Computed values

When Cu2InAlSe3S [P1] is calculated with r²SCAN, the strongest Raman line is 195 cm-1, the strongest Raman line percent of area is 34, the strongest Raman line efficiency is 6700 ×10⁻⁹ per cm per sr, the total Raman efficiency is 20000 ×10⁻⁹ per cm per sr and the mean electronic permittivity is 8.07. When BaAl4Sb2O12 [I4/m] is calculated with r²SCAN, the strongest Raman line is 763 cm-1, the strongest Raman line percent of area is 26, the strongest Raman line efficiency is 67 ×10⁻⁹ per cm per sr, the total Raman efficiency is 260 ×10⁻⁹ per cm per sr and the mean electronic permittivity is 3.33. We ran r²SCAN on chalcopyrite CuAlSe2 and found that its strongest Raman line is 186 cm-1, its strongest Raman line percent of area is 62, its strongest Raman line efficiency is 2200 ×10⁻⁹ per cm per sr, its total Raman efficiency is 3500 ×10⁻⁹ per cm per sr and its mean electronic permittivity is 6.96. As measured, CuAlSe2 (I-42d) has an electronic permittivity of 6.3 (chalcopyrite, from refractive index squared). We ran r²SCAN+rVV10 and r²SCAN on PbO [Aem2] and found that its strongest Raman line is 137 cm-1, its strongest Raman line percent of area is 44, its strongest Raman line efficiency is 1400 ×10⁻⁹ per cm per sr, its total Raman efficiency is 3100 ×10⁻⁹ per cm per sr and its mean electronic permittivity is 6.74. When Ag2In2TeS3 [C2] is calculated with r²SCAN+rVV10 and r²SCAN, the strongest Raman line is 267 cm-1, the strongest Raman line percent of area is 30, the strongest Raman line efficiency is 5100 ×10⁻⁹ per cm per sr, the total Raman efficiency is 17000 ×10⁻⁹ per cm per sr and the mean electronic permittivity is 7.42. When C9H6N12S4Zn4 [R3m] is calculated with r²SCAN+rVV10 and r²SCAN, the strongest Raman line is 76 cm-1, the strongest Raman line percent of area is 12, the strongest Raman line efficiency is 100 ×10⁻⁹ per cm per sr, the total Raman efficiency is 880 ×10⁻⁹ per cm per sr and the mean electronic permittivity is 3.19. We ran r²SCAN on low-cristobalite AlPO4 [C2221] and found that its strongest Raman line is 277 cm-1, its strongest Raman line percent of area is 23, its strongest Raman line efficiency is 16 ×10⁻⁹ per cm per sr, its total Raman efficiency is 69 ×10⁻⁹ per cm per sr and its mean electronic permittivity is 2.14. Experimentally, AlPO4 (P3221) has an electronic permittivity of 2.32 (in the basal plane, optical value quoted from Weber's handbook). When α-Zn3(PO4)2 is calculated with r²SCAN, the strongest Raman line is 86 cm-1, the strongest Raman line percent of area is 17, the strongest Raman line efficiency is 27 ×10⁻⁹ per cm per sr, the total Raman efficiency is 160 ×10⁻⁹ per cm per sr and the mean electronic permittivity is 2.72. When K2TiSi3O9 [R3] is calculated with r²SCAN, the strongest Raman line is 909 cm-1, the strongest Raman line percent of area is 11, the strongest Raman line efficiency is 24 ×10⁻⁹ per cm per sr, the total Raman efficiency is 220 ×10⁻⁹ per cm per sr and the mean electronic permittivity is 2.81. When alpha-LiAlSiO4 [R3] is calculated with r²SCAN, the strongest Raman line is 557 cm-1, the strongest Raman line percent of area is 15, the strongest Raman line efficiency is 7.5 ×10⁻⁹ per cm per sr, the total Raman efficiency is 50 ×10⁻⁹ per cm per sr and the mean electronic permittivity is 2.48. When CsUO3Cl [P21/m] is calculated with r²SCAN, the strongest Raman line is 795 cm-1, the strongest Raman line percent of area is 30, the strongest Raman line efficiency is 320 ×10⁻⁹ per cm per sr, the total Raman efficiency is 1100 ×10⁻⁹ per cm per sr and the mean electronic permittivity is 3.30. We ran r²SCAN on Mg2InPN4 [Pmn21] and found that its strongest Raman line is 567 cm-1, its strongest Raman line percent of area is 28, its strongest Raman line efficiency is 230 ×10⁻⁹ per cm per sr, its total Raman efficiency is 820 ×10⁻⁹ per cm per sr and its mean electronic permittivity is 4.69. When KAg2PS4 [I-42m] is calculated with r²SCAN, the strongest Raman line is 414 cm-1, the strongest Raman line percent of area is 39, the strongest Raman line efficiency is 1400 ×10⁻⁹ per cm per sr, the total Raman efficiency is 3500 ×10⁻⁹ per cm per sr and the mean electronic permittivity is 5.35. We ran r²SCAN+rVV10 and r²SCAN on MgHg2CdTe4 [I-42m] and found that its strongest Raman line is 128 cm-1, its strongest Raman line percent of area is 24, its strongest Raman line efficiency is 590 ×10⁻⁹ per cm per sr, its total Raman efficiency is 2500 ×10⁻⁹ per cm per sr and its mean electronic permittivity is 8.90. When Ag2CdSiTe3S [Cm] is calculated with r²SCAN+rVV10 and r²SCAN, the strongest Raman line is 214 cm-1, the strongest Raman line percent of area is 38, the strongest Raman line efficiency is 5500 ×10⁻⁹ per cm per sr, the total Raman efficiency is 15000 ×10⁻⁹ per cm per sr and the mean electronic permittivity is 8.40. When Sr2Bi2O5 [Pnma] is calculated with r²SCAN, the strongest Raman line is 132 cm-1, the strongest Raman line percent of area is 23, the strongest Raman line efficiency is 460 ×10⁻⁹ per cm per sr, the total Raman efficiency is 2000 ×10⁻⁹ per cm per sr and the mean electronic permittivity is 4.13. When clinopyroxene CaZnGe2O6 is calculated with r²SCAN, the strongest Raman line is 834 cm-1, the strongest Raman line percent of area is 37, the strongest Raman line efficiency is 170 ×10⁻⁹ per cm per sr, the total Raman efficiency is 470 ×10⁻⁹ per cm per sr and the mean electronic permittivity is 3.48. We ran r²SCAN on Ba7Sn(BO3)6 [R-3] and found that its strongest Raman line is 331 cm-1, its strongest Raman line percent of area is 22, its strongest Raman line efficiency is 43 ×10⁻⁹ per cm per sr, its total Raman efficiency is 200 ×10⁻⁹ per cm per sr and its mean electronic permittivity is 3.11. When Tl3NbS4 [I-43m] is calculated with r²SCAN+rVV10 and r²SCAN, the strongest Raman line is 156 cm-1, the strongest Raman line percent of area is 83, the strongest Raman line efficiency is 8800 ×10⁻⁹ per cm per sr, the total Raman efficiency is 11000 ×10⁻⁹ per cm per sr and the mean electronic permittivity is 6.71. We ran r²SCAN on SrGeO3 [P212121] and found that its strongest Raman line is 493 cm-1, its strongest Raman line percent of area is 30, its strongest Raman line efficiency is 99 ×10⁻⁹ per cm per sr, its total Raman efficiency is 330 ×10⁻⁹ per cm per sr and its mean electronic permittivity is 3.04. We ran r²SCAN+rVV10 and r²SCAN on ordered Cd0.75Zn0.25Te [P-43m] and found that its strongest Raman line is 133 cm-1, its strongest Raman line percent of area is 48, its strongest Raman line efficiency is 110 ×10⁻⁹ per cm per sr, its total Raman efficiency is 230 ×10⁻⁹ per cm per sr and its mean electronic permittivity is 7.61. When BaSiTeO6 [P312] is calculated with r²SCAN, the strongest Raman line is 743 cm-1, the strongest Raman line percent of area is 63, the strongest Raman line efficiency is 280 ×10⁻⁹ per cm per sr, the total Raman efficiency is 450 ×10⁻⁹ per cm per sr and the mean electronic permittivity is 3.17. We ran r²SCAN on Zn2SnGeN4 [I-4] and found that its strongest Raman line is 587 cm-1, its strongest Raman line percent of area is 87, its strongest Raman line efficiency is 2200 ×10⁻⁹ per cm per sr, its total Raman efficiency is 2500 ×10⁻⁹ per cm per sr and its mean electronic permittivity is 6.43. When Zr3O3N2 [Cmc21] is calculated with r²SCAN, the strongest Raman line is 623 cm-1, the strongest Raman line percent of area is 18, the strongest Raman line efficiency is 370 ×10⁻⁹ per cm per sr, the total Raman efficiency is 2000 ×10⁻⁹ per cm per sr and the mean electronic permittivity is 5.44. We ran r²SCAN on Na2ZnSiO4 [Pna21] and found that its strongest Raman line is 385 cm-1, its strongest Raman line percent of area is 29, its strongest Raman line efficiency is 21 ×10⁻⁹ per cm per sr, its total Raman efficiency is 72 ×10⁻⁹ per cm per sr and its mean electronic permittivity is 2.63. When ZnGaAlF6 [P312] is calculated with r²SCAN, the strongest Raman line is 527 cm-1, the strongest Raman line percent of area is 39, the strongest Raman line efficiency is 20 ×10⁻⁹ per cm per sr, the total Raman efficiency is 51 ×10⁻⁹ per cm per sr and the mean electronic permittivity is 2.38. When M-type LuTaO4 [C2/c] is calculated with r²SCAN, the strongest Raman line is 824 cm-1, the strongest Raman line percent of area is 33, the strongest Raman line efficiency is 300 ×10⁻⁹ per cm per sr, the total Raman efficiency is 900 ×10⁻⁹ per cm per sr and the mean electronic permittivity is 4.40. Measurements on LuTaO4 (M'-type fergusonite, P2/a, P2/c) find an electronic permittivity of 4.18 (ceramic, 300 K, infrared reflectivity fit). We ran r²SCAN+rVV10 and r²SCAN on SrCuPS4 [I-4] and found that its strongest Raman line is 411 cm-1, its strongest Raman line percent of area is 40, its strongest Raman line efficiency is 2700 ×10⁻⁹ per cm per sr, its total Raman efficiency is 6600 ×10⁻⁹ per cm per sr and its mean electronic permittivity is 5.24. We ran r²SCAN on orthorhombic Ba2SiO4 [Pnma] and found that its strongest Raman line is 823 cm-1, its strongest Raman line percent of area is 21, its strongest Raman line efficiency is 32 ×10⁻⁹ per cm per sr, its total Raman efficiency is 150 ×10⁻⁹ per cm per sr and its mean electronic permittivity is 3.35. We ran r²SCAN on Ag3MoO3F3 [R3] and found that its strongest Raman line is 853 cm-1, its strongest Raman line percent of area is 64, its strongest Raman line efficiency is 3000 ×10⁻⁹ per cm per sr, its total Raman efficiency is 4800 ×10⁻⁹ per cm per sr and its mean electronic permittivity is 4.38. When TiAuIn [F-43m] is calculated with r²SCAN, the strongest Raman line is 198 cm-1, the strongest Raman line percent of area is 84, the strongest Raman line efficiency is 28000 ×10⁻⁹ per cm per sr, the total Raman efficiency is 33000 ×10⁻⁹ per cm per sr and the mean electronic permittivity is 24.73. We ran r²SCAN on LiNbO3-type ZnSnO3 [R3c] and found that its strongest Raman line is 470 cm-1, its strongest Raman line percent of area is 40, its strongest Raman line efficiency is 75 ×10⁻⁹ per cm per sr, its total Raman efficiency is 190 ×10⁻⁹ per cm per sr and its mean electronic permittivity is 4.32.